{"formula": "CuHf", "sg": "P4/nmm, no. 129", "case": "at the lattice parameters of HfPd", "xc": "SOGGA", "remark": "without LO-TO splitting", "ω_max(Γ) [cm⁻¹]": 161}
{"formula": "BiCa8PTe4Br2", "sg": "C222, no. 21", "xc": "PET-OMat-S (machine-learned potential)", "remark": "without LO-TO splitting", "ω_max(Γ) [cm⁻¹]": 235}
{"formula": "MnDy2BaO5", "sg": "Pnma, no. 62", "xc": "r2SCAN+U", "remark": "without LO-TO splitting", "ω_max(Γ) [cm⁻¹]": 606}
{"formula": "β-Sn", "sg": "I41/amd", "measured": "highest zone-centre phonon = 125.1 cm⁻¹ (beta-Sn, body-centred tetragonal, 300 K, Raman scattering)", "xc": "PBEsol", "remark": "without LO-TO splitting", "ω_max(Γ) [cm⁻¹]": 132}